First-principles data

Na3Sr2PaS6 (C2/m) by r2SCAN+rVV10 → number of electrons in occupied 6d states per Pa atom 2.8, number of electrons in occupied 5f states per Pa atom 1.7, VBM-referenced center of mass of the occupied Pa 5f partial DOS -0.74 eV, number of electrons in occupied 3p states per S atom 5.0, VBM-referenced center of mass of the occupied S 3p partial DOS -1.16 eV
KSnH3 (P21/m) by DFT-HSE06 → computed E_g (direct) 2.66 eV, computed SOC-corrected band gap 2.60 eV, computed spin-orbit-corrected direct band-gap energy 2.65 eV
BaHfGe2O7 (C2) by DFT-r2SCAN (remark: without LO-TO splitting) → highest-frequency Γ mode without LO–TO splitting 872 cm-1
C10H15N5O4 (P21) by r2SCAN+rVV10 → K/μ 2.43, longitudinal sound velocity 4.30 km s⁻¹, transverse acoustic velocity 2.22 km s⁻¹, average acoustic velocity 2.48 km s⁻¹, T_D 367 K, lower limit of lattice thermal conductivity 1.2 W/(m·K)
ordered Lu2Pt2Al0.5Ga0.5 (C2/m) by vdW-DF2 → computed band gap E_g 0.00 eV
Tl2NiCl5 (P4/mmm) by r2SCAN+U+rVV10 → mean combined spin moment of each Ni atom and the polarization it induces 1 μ_B
WTiZr2S8 (C2/m) by DFT-HSE06 → E_f -1.29 eV/atom
YNiBi(110)/MgCl2(0001) by r2SCAN+rVV10 → work of separation per unit area 0.23 J/m², shortest nearest-neighbour distance across the interface 3.24 Å, interface dipole potential step ΔV 0.68 eV
Tl2SrCdCl6 (R-3) by r2SCAN+rVV10 shifted to the HSE06 gap → refractive index for 589 nm light polarised normal to the c axis 1.91, c-axis refractive index at 589 nm 1.88
EuTiO3 (I4/mcm) by DFT-r2SCAN → principal EFG component V_zz at the Eu site -10.4 ×10²¹ V/m², asymmetry parameter η of the Eu EFG tensor 0.00, magnitude of C_Q(Eu) 226 MHz, highest Eu NQR frequency 67.9 MHz, principal EFG component V_zz at the Ti site 0.15 ×10²¹ V/m², asymmetry parameter η of the Ti EFG tensor 0.00
Ca2BiScO6 (P21/c) by derived from HSE06, and from the study of self-trapping (r2SCAN, with the carrier's self-interaction removed), with any spin-orbit correction → computed E_g (incl. any SOC shift) − STH level depth 2.42 eV
Ag5Au6Ge (Immm) by DFT-r2SCAN → mean Bader effective charge Q_B of Ag 0.22 e, mean Bader effective charge Q_B of Au -0.25 e, mean Bader effective charge Q_B of Ge 0.38 e
Rh4Sb (I4/m) by DFT-r2SCAN → (ρλ)_max (worst transport axis) 12.1 ×10⁻¹⁶ Ω m²
Hf4CuC2S (P-6m2) by DFT-r2SCAN → net magnetic moment μ 0.08 Bohr magnetons per atom
Zr3Ti3Ge2Si (P-62m) by DFT-r2SCAN → E_f -0.85 eV/atom
Sc2Pt2Ge3 (Cmcm) by DFT-r2SCAN → average Bader volume of Sc 11.8 Å³, average Bader volume of Pt 21.1 Å³, average Bader volume of Ge 19.2 Å³
Ba3AlO (Pm-3m) by r2SCAN+rVV10 → DOS at E_F 0.69 per eV per atom
Nb2W3B2 (C2/m) by DFT-r2SCAN → spectral reflectance R(λ) at 450 nm 52 %, spectral reflectance R(λ) at 550 nm 54 %, spectral reflectance R(λ) at 633 nm 57 %, spectral reflectance R(λ) at 650 nm 58 %
SrIn2AsP (P-3m1) by G0W0 with spin-orbit coupling → computed band gap E_g 0.74 eV
Ca2V2O7 (P-1) by GW (G0W0@r2SCAN) → computed band gap E_g 5.17 eV [measured: band gap = 2.67 eV (powder, UV-visible absorption edge)]
amorphous In80Si20 oxide by r2SCAN+rVV10 (remark: a learned potential made the glass) → κ_min (Cahill-Pohl, 300 K) 0.88 W/(m·K), high-temperature k_min from the Cahill model 0.97 W/(m·K), longitudinal sound velocity 4.92 km s⁻¹, transverse sound velocity v_t 2.42 km s⁻¹
InAsSe (Pnma), T = 600 K by r2SCAN+rVV10 → lattice contribution to the thermal conductivity along a within one grain of size 100 nm 1.3 W/(m·K), single-grain lattice thermal conductivity κ_l (b axis, 100 nm grain) 3.6 W/(m·K), lattice thermal conductivity along the c axis within a single 100 nm grain 0.35 W/(m·K)
MgAu(100)/Sb2Te3(0001) by r2SCAN+rVV10 → shortest nearest-neighbour distance across the interface 2.77 Å, interface dipole potential step ΔV -0.79 eV
MnFe5 (P1) by DFT-r2SCAN → electronic DOS in a window of about ±0.4 eV centered on the Fermi energy 1.180 states/eV per atom
B2 MnNi (Pm-3m) by DFT-r2SCAN → Mn 3d partial density of states at the Fermi level per eV per Mn atom 0.15, Ni 3d partial density of states at the Fermi level per eV per Ni atom 0.61
ordered Mo0.5W0.5 (P4/nmm) by revTPSS → electronic DOS in a window of about ±0.2 eV centered on the Fermi energy 0.530 states/eV per atom, average electron speed at the Fermi level 5.099 10⁵ m/s
PtCu5Au4 (P4/mmm) by DFT-r2SCAN → Pt 5d partial density of states at the Fermi level per eV per Pt atom 0.38, Cu 3d partial density of states at the Fermi level per eV per Cu atom 0.11, Au 5d partial density of states at the Fermi level per eV per Au atom 0.089
CeRuAsO (P4/nmm) by DFT-PBEsol → V/N 16.3 Å^3/atom
Ba3Sc4O9 (R-3m), (02-27) surface, ending in Ba3Sc4O9 over Ba3Sc4O9, from the bulk band edges by DFT-r2SCAN → E_vac − E_CBM 0.59 eV
ordered Hf0.5Zr0.5OSe (Pmm2), under an applied pressure of 6 GPa by HSE06@PBE → computed lowest direct band-gap energy E_dir 1.826 eV
GaAlTeO6 (P42nm) by DFT-r2SCAN → strongest infrared line wavenumber 517 cm-1, highest infrared intensity among the vibrational modes 2040 km/mol, sum of IR intensities 6958 km/mol, wavenumber of the highest-lying longitudinal polar phonon 824 cm-1
LaIrPtAl5 (Imm2) by DFT-r2SCAN → average Bader volume of La 22.7 Å³, average Bader volume of Ir 38.8 Å³, average Bader volume of Pt 37.3 Å³, average Bader volume of Al 10.1 Å³